Ca3Cd2Sb4 (C2/m, no. 12) was studied in DFT-LDA, where its lowest optical phonon frequency at Γ (imaginary shown as negative) equals 44.13 1/cm.

Within PBEsol+D3(BJ), the (010) facet of Cs2PbSbH (P21/m, no. 11) (7.0 Å thick) (remark: doubtful: it includes the strain energy of another functional's geometry) is found to have a γ_surf of 0.44 J m-2.

Within DFT (r2SCAN), weberite-type Y3TaO7 (C2221, no. 20) is found to have a static relative permittivity of 22.7.

FeIr4 (I4/m) was studied in DFT (r2SCAN), where its maximum atomic magnetic moment μ_max equals 3.20 μ_B, its magnetisation μ_0M equals 0.00 T, its magnitude of the spin polarisation of the Fermi-level density of states equals 0.00 % and its ferromagnetic stabilization energy relative to the lowest competing magnetic order equals -9 meV per magnetic atom.

Within DFT (r2SCAN), tantalum pentoxide (Cmcm, no. 63) is found to have a bulk modulus of 123 GPa.

Within DFT (r2SCAN), ScZrBi (P4/nmm, no. 129) is found to have a superconducting energy gap of 0.078 meV, a λ_L of 73 nm, a coherence length of 620 nm, an electronic specific heat coefficient γ including electron-phonon enhancement of 8.8 mJ/(K² mol of formula units), a DOS at E_F summed over both spin channels of 0.86 per eV per atom and a plasma energy ħω_p of 3.3 eV.

Within DFT (r2SCAN), Y2AgO4 (I4/mmm, no. 139) (remark: has imaginary modes; may be too low, without LO-TO splitting) is found to have a maximum phonon frequency of 729 1/cm.

Within r²SCAN+rVV10, C18H17ClFNOS (P21, no. 4) is found to have an average Bader charge of C of 0.11 e, an average Bader charge of H of 0.08 e, an average Bader charge of O of -1.23 e, an average Bader charge of N of -1.24 e, an average Bader charge of S of 0.00 e and an average Bader charge of Cl of -0.23 e.

Within r²SCAN+rVV10, Ca4As2Se (Fd-3m, no. 227) (temp. 600 K) is found to have a cutoff frequency for 50% of the phonon heat transport in 100 nm grains of 48 1/cm and a cutoff frequency for 90% of the phonon heat transport in 100 nm grains of 122 1/cm.

Ti4CO5 (C2/m, no. 12) was studied in r²SCAN+U, where its absorption cross section per unit volume of a small sphere in water from 400 to 700 nm equals 12 μm²/μm³ and its absorption cross section per unit volume of a small sphere in water from 700 to 1350 nm equals 16 μm²/μm³.

WNi9Ge2 (P4/mmm, no. 123) was studied in DFT (r2SCAN), where its formation enthalpy equals -0.15 eV per atom.

BL YI3 was studied in r²SCAN+rVV10 (remark: this method failed a lab check: normal stiffness), where its out-of-plane interlayer force constant per unit area equals 31.8 GPa/nm.

Within DFT (r2SCAN), CaGeSe2 (P4/mmm, no. 123) is found to have an average Bader charge of Ca of 1.49 e, an average Bader charge of Ge of 0.72 e and an average Bader charge of Se of -1.10 e.

Ga3AlNBi3 (Pmm2) was studied in vdW-DF3-opt1, where its atomic volume equals 25.1 Å^3/atom.

CuAu5Se3 (P-1, no. 2) was studied in r²SCAN+rVV10, where its net magnetization equals 0.00 Bohr magnetons per atom.

Within r²SCAN+rVV10, SrHgNpBr6 (P312, no. 149) is found to have a depth of the other spin channel's band edge below the valence band maximum of 0.10 eV and an energy of the other spin channel's band edge above the conduction band minimum of 0.71 eV.

Within DFT (r2SCAN), Sr2LuInTe4 (Imma) (C2/m order with 62% unlike pairs) is found to have an atomic volume of 34.5 Å^3/atom.

Within r²SCAN+rVV10, ZnInAlSe4 (I-4, no. 82) (temp. 600 K) is found to have a cutoff frequency for 50% of the phonon heat transport in 100 nm grains of 43 1/cm and a cutoff frequency for 90% of the phonon heat transport in 100 nm grains of 80 1/cm.

Within r²SCAN+rVV10, potassium thioantimonate (Cmc21, no. 36) is found to have an energy above hull (E_hull) of 0.0 meV atom⁻¹, a cohesive energy E_c of 3.31 eV per atom, a mass density of 2.69 g/cm^3 and a ΔE_f with SOC of -1.076 eV per atom.

amorphous Se49As41Ge10 was studied in a learned potential, where its ρ equals 4.242 g/cm^3, its number density equals 33.316 atoms/nm³ and its mean coordination number ⟨r⟩ equals 2.621.

Within r²SCAN+rVV10, CsGdTeSe (P63mc, no. 186) is found to have a formation enthalpy of -1.82 eV per atom.

HfCo2Si2 (I4/mmm) (pH: 7) was studied in a Pourbaix diagram (r²SCAN, with tabulated energies of ions and oxides), where its energy above the Pourbaix hull at pH = 7 and E = 1.23 V equals 6.30 eV per atom, its atomic fraction lost to dissolution or gas evolution at pH 7 and 1.23 V (excluding O and H) equals 20 % and its volume ratio of oxygen-containing solid products to the parent phase at pH 7 and 1.23 V equals 1.9.

InCdBiCl6 (P312, no. 149) was studied in rev-vdW-DF2 (remark: doubtful: it includes the strain energy of another functional's geometry), where its formation enthalpy equals -1.12 eV per atom.

aluminum antimonate (I41md, no. 109) (temp. 300 K) was studied in DFT (r2SCAN), where its lattice thermal conductivity κ_L equals 29 W/m-K, its lattice thermal conductivity without isotope scattering equals 29 W/m-K, its κ_ph with boundary scattering for 100 nm grains equals 15 W/m-K, its thermal diffusivity α (lattice only) equals 11 mm²/s, its C_V equals 2.75 MJ/(m³ K) and its anharmonic linewidth/frequency (heat-capacity-weighted, %) equals 0.74.

A freestanding sheet of YFBr2 (Immm, no. 71) (2 layers thick) was studied in r²SCAN+D3(BJ), where its cleavage energy E_cl equals 0.18 J m-2.

VWCo6 (P-6m2, no. 187) was studied in DFT (r2SCAN), where its imaginary part of the interband dielectric function at 0.5 eV equals 46, its imaginary part of the interband dielectric function at 0.75 eV equals 39, its imaginary part of the interband dielectric function at 1 eV equals 45, its imaginary part of the interband dielectric function at 1.25 eV equals 49, its imaginary part of the interband dielectric function at 1.5 eV equals 56 and its imaginary part of the interband dielectric function at 2 eV equals 59.

Conduction electrons in InAl3P4 (P-43m, no. 215) was studied in r²SCAN + spin-orbit coupling, where its thermoelectric power at 300 K and a carrier density of 1e+18 cm⁻³ equals -510 μV K⁻¹, its thermoelectric power at 300 K and a carrier density of 1e+19 cm⁻³ equals -313 μV K⁻¹, its thermoelectric power at 300 K and a carrier density of 1e+20 cm⁻³ equals -134 μV K⁻¹ and its thermoelectric power at 300 K and a carrier density of 1e+21 cm⁻³ equals -39 μV K⁻¹.

Within hybrid DFT (HSE06), the (010) surface of Ag2MgF8 (P21/c) (ending in F over half a plane of F, AgF, half a plane of F and Mg, from the bulk band edges) is found to have a surface ionisation energy of 10.68 eV.

La3Pd4Ge2 (C2/m) was studied in DFT (r2SCAN), where its principal component of the electric field gradient at the germanium site equals -1.20 ×10²¹ V/m², its Ge quadrupolar asymmetry parameter η_Q equals 0.75, its magnitude of C_Q(Ge) equals 5.69 MHz and its highest Ge NQR frequency equals 0.903 MHz.

Within r²SCAN+rVV10, amorphous Si0.36C0.43H0.21 (2.476 g/cc) (remark: a learned potential made the glass; this method failed its lab check; its conductivities tend to be low) is found to have a 600 K thermal conductivity by the Allen-Feldman (AF) method of 1.37 W/m-K.

The point defect V_Ga in monoclinic gallium(III) sulfide (4a site at x = 0.16, y = 0.4, z = 0.49, growth conditions giving the lowest defect formation energy) was studied in r²SCAN with HSE06 band edges (remark: further charges may be stable), where its formation energy at the VBM for charge state -3 equals 5.84 eV.

Within DFT (PBEsol), Al4NP3 (Amm2, no. 38) (at 4 gigapascals) is found to have a lowest optical phonon frequency at Γ (imaginary shown as negative) of 78.94 1/cm.